{"compound": "2H-gallium(II) sulfide", "experimental value": "volume = 21.57 Å³/atom (diffraction)", "method": "HSE06+D3", "average volume per atom [Å³/atom]": 21}
{"compound": "Hf2Ta4W7", "space_group": "R-3m", "method": "r²SCAN", "average volume per atom [Å³/atom]": 18}
{"compound": "MoRuIrSi3", "space_group": "Pmm2", "method": "HISS", "average volume per atom [Å³/atom]": 15}
{"compound": "ScNiCoIn", "space_group": "F-43m", "method": "LDA", "remark": "doubtful", "average volume per atom [Å³/atom]": 14}
{"compound": "Mg2Ag6In", "space_group": "P42/mnm", "method": "GGA-PBEsol", "average volume per atom [Å³/atom]": 18}
{"compound": "CsCu2F4", "space_group": "I41/a", "method": "r²SCAN", "average volume per atom [Å³/atom]": 17}
{"compound": "BaSrCrMoO6", "space_group": "F-43m", "method": "r²SCAN", "average volume per atom [Å³/atom]": 12}
{"compound": "WRu", "space_group": "Pm-3m", "method": "SCAN", "average volume per atom [Å³/atom]": 15}